Within r²SCAN, Y4AsP2 [I4/mmm, #139] is found to have a calculated band gap of 0.00 eV. Within DD-r2SCANH with spin-orbit coupling, double perovskite lanthanum magnesium titanate is found to have a calculated band gap of 5.60 eV. K2PtC2 [P-3m1, #164] was studied in HSE, where its calculated band gap equals 1.62 eV. B4 magnesium selenide was studied in PBE+D3(BJ), where its calculated band gap equals 2.79 eV. Experimentally, MgSe (zinc blende, F-43m) has a band gap of 4.05 eV (300 K). Within r²SCAN, K2SnSi [C2/c, #15] is found to have a calculated band gap of 1.18 eV. Within r2SCAN+rVV10, Cs3KHgSe3 [Cc, #9] is found to have a calculated band gap of 1.88 eV. KNaNi2F6 [Fm-3m, #225] was studied in GGA-PBE, where its calculated band gap equals 1.56 eV. Within r2SCAN+rVV10, rock-salt tin selenide is found to have a calculated band gap of 0.00 eV. In experiments on SnSe (Pnma), the band gap is 0.9 eV (approximate). Within GGA-PBEsol, Cd3Zn2S5 [Cm] is found to have a calculated band gap of 1.17 eV. Within r²SCAN, CoZrN [P4/nmm, #129] is found to have a calculated band gap of 0.00 eV. Zn4Sb2S7 [Imm2, #44] was studied in r2SCAN+rVV10, where its calculated band gap equals 1.55 eV. Within WC, Au2Ni3Sb2 [Cm, #8] is found to have a calculated band gap of 0.00 eV. Within GW (G₀W₀@PBE), zinc-blende cadmium telluride (+1.2% biaxial strain in the (001) plane) is found to have a calculated band gap of 1.33 eV. When unstrained CdTe (cubic, F-43m) is measured, the band gap is 1.45 eV. Within vdW-DF-cx, LiH [Fm-3m] is found to have a calculated band gap of 3.15 eV. Within HSE, boron trichloride [P6_3/m, #176] is found to have a calculated band gap of 5.89 eV. Rb2LuInF6 [R3, #146] was studied in HSE, where its calculated band gap equals 5.05 eV. LiLaTe2 [R-3m, #166] was studied in G0W0 with spin-orbit coupling, where its calculated band gap equals 1.65 eV. Within GLLB-SC, C [Fd-3m] (-1% biaxial strain in the (001) plane) is found to have a calculated band gap of 5.22 eV. In the lab, unstrained C (diamond, Fd-3m) shows a band gap of 5.5 eV (300 K). tin tetrachloride [I4/mmm, #139] was studied in LDA, where its calculated band gap equals 0.96 eV. Within r²SCAN, GdCr2Si2C [P4/mmm, #123] is found to have a calculated band gap of 0.00 eV. Within GGA-PBEsol, Ti3InB [Pm-3m, #221] is found to have a calculated band gap of 0.00 eV. Hg3Zn5O8 [Pm, #6] was studied in GGA-PBE, where its calculated band gap equals 0.00 eV. Within LDA, magnesium silicide [Fm-3m, #225] (remark: doubtful: the gap is so narrow that the bands may be crossed or inverted) is found to have a calculated band gap of 0.11 eV. Measurements on Mg2Si (Fm-3m) find a band gap of 0.77 eV (extrapolated to 0 K). HfAl2Ge [I4/mmm, #139] was studied in GGA-PBE, where its calculated band gap equals 0.00 eV. Within HSE, KAsS2 [Pc, #7] is found to have a calculated band gap of 2.43 eV. Within HSE, SrV2O6 [C2/m] is found to have a calculated band gap of 3.98 eV. MgGeN2 [P3m1] was studied in GW (G₀W₀@PBE), where its calculated band gap equals 1.22 eV. In the lab, MgGeN2 (Pna21) shows a band gap of 4.28 eV (film, optical transmittance). Within HSE, LiMo2NS3 [Pm] is found to have a calculated band gap of 0.92 eV. Ge2STe [R3m, #160] (-0.75% biaxial strain in the (0001) plane) was studied in PBE0@PBE, where its calculated band gap equals 1.30 eV. Within GGA-PBEsol, GaAl2As3 [I-4m2, #119] is found to have a calculated band gap of 1.21 eV. Li2Cu3Al [P-3m1] was studied in r²SCAN, where its calculated band gap equals 0.00 eV. In4P3As [Cm] was studied in r²SCAN, where its calculated band gap equals 0.82 eV.